Crystal  Symmetry  Case  Theory  Result  measured
FeSi2  Cmce  -1.5% biaxial strain in the (100) plane  GGA-PBEsol  cell volume per atom 11.9 Å^3/atom  unstrained FeSi2 (Cmce): volume = 12.54 Å³/atom (diffraction)
Sr2Fe2As2N  C2/m  -  r²SCAN shifted to the HSE06 gap  calculated absorption onset energy minus bandgap 0.08 eV; absorption threshold for vertical transitions at α = 10 μm⁻¹ 1.63 eV; direct absorption coefficient at 589 nm 34 per μm; photovoltaic efficiency limit of a 0.5 μm film from direct optical transitions 30.8 %  -
NbFe4Al7  P4/mmm  -  r²SCAN  calculated bandgap energy 0.00 eV  -
Y4Ti3GeO14  R-3m  niobium substituting for titanium (NbTi)  r²SCAN with HSE06 band edges  zero-phonon transition energy for hole capture by the q = 0 defect 3.72 eV; lattice relaxation energy for hole capture by the 0 charge state 0.87 eV; mean phonon energy of the q → q + 1 hole-capture transition with q = 0 75 meV; lower bound to the Huang-Rhys S factor for hole capture at a centre in charge state 0 11.6; classical hole capture barrier from the configuration coordinate diagram (initial charge 0) 2.34 eV; E_em (radiative h⁺ capture, initial charge 0) 2.85 eV  -
PdP4F12  I-43m  -  r²SCAN+rVV10 shifted to the HSE06 gap  long-wavelength limit of the optical refractive index n_∞ 1.60; high-frequency dielectric constant ε_∞ 2.55; refractive index at 589 nm 1.62; Abbe number 33; absorption threshold for vertical transitions at α = 1 μm⁻¹ 5.99 eV; calculated absorption onset energy minus bandgap 0.00 eV  -
Fe2PdBr6Cl2  P-3  -  r²SCAN+U+rVV10  Fe–Cl nearest-neighbor distance 2.14 Å; Fe–Br nearest-neighbor distance 2.38 Å; Pd–Br nearest-neighbor distance 2.62 Å  -
Hf6Ni7Ga16  Fm-3m  -  r²SCAN  cell volume per atom 14.7 Å^3/atom  -
Ba3PbSn2O9  P-3m1  -  HSE  cell volume per atom 14.5 Å^3/atom  -
Sr2ScAg3Sb4  P-4m2  -  r²SCAN+rVV10  cell volume per atom 26.7 Å^3/atom  -
Fe5GaGe2  I4/mmm  -  r²SCAN  highest magnetic moment on any atom 2.80 μB; magnetic polarization J 1.52 T; spin polarization ratio at the Fermi energy (absolute value) 40 %; energy change from FM to the most stable non-FM ordering 64 meV per magnetic atom  -
Na4PbGe2S6  C2  -  HSE  calculated minimum direct band gap 2.80 eV; calculated band-gap energy (incl. SOC) 2.48 eV; calculated minimum direct band gap with spin-orbit coupling 2.64 eV  Na4PbGe2S6 (monoclinic): band gap = 2.43 eV
LaYNi4Ga2  P-6m2  +1.2% biaxial strain in the (0001) plane  DFT-LDA  density of states within about 0.2 eV of the Fermi energy 0.597 states/eV per atom; strain energy E_s 3.155 meV per atom; avg. in-plane stress (+ = tension) 2.745 GPa  -